DFT results

Co1 F2 (space group P4_2/mnm, #136); PBE; volume 12.0 Å³/atom [experiment: volume = 11.68 Å³/atom (diffraction)]
F35 K17 Mg9 O1 Sr1 (space group I4mm, #107); r2SCAN+rVV10; volume 14.4 Å³/atom
O5 Ra4 Rb1 (space group C2/m, #12); r2SCAN; volume 23.2 Å³/atom
Ga2Se3 (space group P61); PBEsol; volume 24.6 Å³/atom [experiment: Ga2Se3 (Cc): volume = 24.56 Å³/atom (diffraction)]